Calculated properties

| Crystal | Symmetry | Case | experiment | Functional | Remark | Result |
|---|---|---|---|---|---|---|
| film of Ca(111) on Ru(0001), coincidence cell 3 | - | - | - | r²SCAN+rVV10 | - | work of separation 2.54 J/m²; shortest distance across 2.70 Å; contact potential -2.25 eV |
| 2H-WS2 | P63/mmc | C on S's site next to a vacancy of S | - | HSE06 | - | binding energy (positive if they attract) (Fermi level at the valence band's top) 1.24 eV; binding energy (positive if they attract) (Fermi level at mid-gap) 1.01 eV; binding energy (positive if they attract) (between neutral defects) 1.24 eV |
| Li$_3$La$_2$PuSe$_6$ | C2/m | - | - | r²SCAN+rVV10 shifted to the HSE06 gap | - | refractive index at 589 nm (nearly perpendicular to the ab plane) 2.40; refractive index at 589 nm (along b) 2.54; refractive index at 589 nm (at 5° from a) 2.55 |
| rock-salt SnTe | Fm-3m | -0.8% uniaxial strain along [001] | unstrained SnTe (Fm-3m): volume = 31.11 Å³/atom (diffraction) | r2SCAN | - | volume 32.1 Å³/atom |
| Ru(10$\bar{1}$1)/single-layer HfS$_2$ junction | - | - | - | r²SCAN+rVV10 with HSE06 band edges | this method failed a lab check: a barrier's change between two contacts, against spectra | electron barrier 0.478 eV; hole barrier 1.575 eV |
| AgZnInSe$_3$ | Cm | - | - | r²SCAN+rVV10 | - | volume 25.8 Å³/atom |
| TaZrMn$_4$ | F$\bar{4}$3m | at the lattice parameters of HfZrMn$_4$ | - | PBEsol | - | theoretical band gap 0.00 eV |
| Sn$_{0.4}$Zn$_{0.39}$In$_{0.21}$O$_x$ glass | - | - | - | r²SCAN+rVV10 | a learned potential made the glass | density 6.429 g/cm³; Young's modulus 116.584 GPa; mean coordination of the cations 5.298; mean bond length 2.074 Å; formation energy -1.710 eV/atom |
| MgPSe$_3$(0001) with a Ti(0001) overlayer | - | - | - | r²SCAN+rVV10 with HSE06 band edges | this method failed a lab check: a barrier's change between two metals on one substrate | electron barrier 2.05 eV; hole barrier 0.96 eV |
| SiWCN | P3m1 | - | - | PBEsol | - | elastic constant C13 162.6 GPa; elastic constant C33 534.7 GPa; elastic constant C44 84.15 GPa; Drude plasma energy (mean over directions) 3.948 eV; Drude plasma energy (in the basal plane) 4.369 eV; Drude plasma energy (along c) 2.931 eV |
| HfZrO4 | Pc | La on Hf's site next to La on Hf's site, an ordered alloy | - | HSE06 | the host may rearrange around La_Hf–La_Hf(+2); La_Hf–La_Hf can rearrange into a lower defect; shallow levels aren't counted | highest stable charge 2 e |
| ScMgCo$_4$B$_4$ | P4/mmm | - | - | r2SCAN | - | mean Bader charge (Sc) 1.68 e; mean Bader charge (Mg) 1.66 e; mean Bader charge (Co) -0.26 e; mean Bader charge (B) -0.58 e |
| Sr4Zn2Ga | R-3m | - | - | r2SCAN | - | energy of formation -0.19 eV/atom |
| Mg$_2$AgBi | P4/mmm | - | - | r2SCAN | - | nearest neighbours (Mg–Ag) 3.11 Å; nearest neighbours (Mg–Bi) 3.11 Å |
| MnFeZn2 | I4/mmm | - | - | r2SCAN | - | net moment 1.46 μB/atom |
| Nb2W | Fmmm | - | - | r2SCAN | - | states at the Fermi level 0.95 per eV per atom |
| HfZr2Ge2 | P4/mbm | - | - | r2SCAN | - | shear modulus 88.8 GPa; Young's modulus 218 GPa; Poisson ratio 0.23; density 8.73 g/cm³; hydrostatic bulk modulus 134 GPa; universal anisotropy index 0.21 |
| Ho$_3$Rh$_9$Sn$_3$Si$_2$ | P$\bar{6}$2m | - | - | r2SCAN | - | energy of formation -0.96 eV/atom |
| GdRu$_2$Si$_2$ | I4/mmm | - | - | r2SCAN | - | mean interband ε2 from 800 to 2500 nm 19 |
| Sc$_3$AsSe$_2$ | Immm | - | - | r2SCAN | - | plasma frequency 4.57 eV; rms Fermi velocity 5.75 ×10⁵ m/s; resistivity times mean free path 14.4 ×10⁻¹⁶ Ω m²; lowest plasma frequency 3.87 eV; highest plasma frequency 5.20 eV; resistivity times mean free path along best axis 11.8 ×10⁻¹⁶ Ω m² |
| MnFe3Sn2(PO4)6 | R3 | - | - | r²SCAN+U | - | energy above hull 88 meV/atom; density 3.86 g/cm³; formation energy with spin-orbit coupling -2.179 eV/atom |
| YV$_6$W | P2$_1$/m | - | - | r2SCAN | - | density 7.46 g/cm³; energy above competing phases 50 meV/atom; cohesive energy 4.99 eV/atom; states at Fermi level 1.22 per eV per atom |
| LiCaZn | C2/m | - | - | r2SCAN | - | net moment 0.00 μB/atom |
| ordered ZnSn$_{0.5}$Si$_{0.5}$As$_2$ | I$\bar{4}$ | interstitial H atom | - | r²SCAN with HSE06 band edges | - | transition level above valence band (+1/-1) 0.80 eV; transition level below conduction band (+1/-1) 0.57 eV |
| GdAu$_2$ | I4/mmm | - | - | r2SCAN | - | bulk modulus 102 GPa |
| Mg$_2$MnSbO$_6$ | P1 | - | - | r²SCAN+U | - | field gradient Vzz (Mn) -4.47 ×10²¹ V/m²; field gradient's asymmetry (Mn) 0.16; quadrupole coupling size (Mn) 35.7 MHz; highest NQR line (Mn) 10.7 MHz; field gradient Vzz (Sb) -10.5 ×10²¹ V/m²; field gradient's asymmetry (Sb) 0.04 |
| MgMn$_2$Ga$_2$ | P4/mbm | - | - | r2SCAN | - | absorption of a small sphere in water (400 to 700 nm) 18 μm²/μm³; absorption of a small sphere in water (700 to 1350 nm) 3.8 μm²/μm³ |
| Ga$_2$MoO$_6$ | P4$_2$/mnm | - | - | r²SCAN+rVV10 | - | net moment 0.00 μB/atom |
| Cu(111)/single-layer PbI$_2$ junction | - | - | - | r²SCAN+rVV10 | - | unrelaxed work of separation 0.417 J/m²; spacing 2.837 Å; work function of the contact 4.940 eV; change of vacuum level on adding the sheet -0.956 eV |
| Zn$_2$Hg$_4$SSe$_5$ | P3m1 | - | - | PBEsol | - | volume 26.2 Å³/atom |
| TaV$_5$Rh$_2$ | P$\bar{4}$m2 | -2% isotropic strain within the (001) plane | - | r2SCAN | doubtful: the average over energy may be far from the value at the Fermi level itself, and can even change the other way | density of states within about 0.2 eV of the Fermi level 0.725 states/eV per atom |
| ordered K$_{0.5}$Na$_{0.5}$MgSi$_2$O$_5$F | C2/m | 600 K | - | r2SCAN | - | frequency below which heat is carried (50%) 161 cm-1; frequency below which heat is carried (90%) 444 cm-1 |